In experiments on Nd2Zr2O7 (Fd-3m), the density is 6270 kg/m³. When pyrochlore neodymium zirconium oxide is calculated with r²SCAN+rVV10, the mass density is 6.35 g cm⁻³ and the energy above the convex hull of competing phases is -29 meV/atom.
When Ta₃AsSe₃ [P6₃/m] is calculated with r²SCAN, the number of 4p electrons per selenium atom in filled states is 4.3 and the normalized first moment of the occupied Se 4p projected density of states about E_F is -4.16 eV.
When Y₃AuZn₂ [P3̄m1] is calculated with PET-OMAD-S (machine-learned potential), the lowest Γ-point phonon frequency excluding acoustic modes (imaginary reported as negative) is 47.89 cm^-1.
We ran r²SCAN on Er2CdGe2 [P4/mbm] and found that its mean atomic volume is 21.6 Å³/atom.
When a F_S center in Ca₂AgBiS₄ [Fmm2] (Wyckoff 8c, x = 0, y = 0.25, z = 0.47) is calculated with r²SCAN with HSE06 band edges, the trap level E_t − E_v (+/0) is 1.31 eV and the trap depth E_c − E_t (+/0) is 0.00 eV.
When ordered InP₀.₈Sb₀.₂ [Imm2] ((100) biaxial strain, ε = -1.2%) is calculated with HISS+SOC, the calculated electronic band gap is 1.19 eV.
When Cs₃OBr [P6₃/mmc] is calculated with r²SCAN+rVV10 shifted to the HSE06 gap, the real part of the refractive index at 589 nm with the electric field perpendicular to c is 1.85 and the refractive index n_c at 589 nm is 1.87.
When Nb2O5 (phase not stated) is measured, the formation enthalpy is -1905 kJ/mol (298 K). When niobia (Nb₂O₅) [P2₁/m] is calculated with SCAN+rVV10, the heat of formation is -2.94 eV per atom.
As measured, SiS2 (I-42d) has a volume of 21.34 Å³/atom (diffraction). When CdI2-type silicon(IV) sulfide [P3̄m1] is calculated with PET-OMat-S+D3(BJ) (machine-learned potential), the mean atomic volume is 18.0 Å³/atom.
When GaBP₂ [P3m1] ((101̄0) biaxial strain, ε = +0.8%) is calculated with r²SCAN, the mean atomic volume is 16.0 Å³/atom.
We ran r²SCAN with HSE06 band edges on a V_O center in La₂ZnPdO₆ [P2₁/c] (at (0.34, 0.21, 0.05) on a 4e lattice site) and found that its trap level E_t − E_v (+/0) is 1.66 eV and its trap depth E_c − E_t (+/0) is 1.28 eV.
We ran r²SCAN on SnReF₆ [Fm3̄m] and found that its heat of formation is -2.30 eV per atom.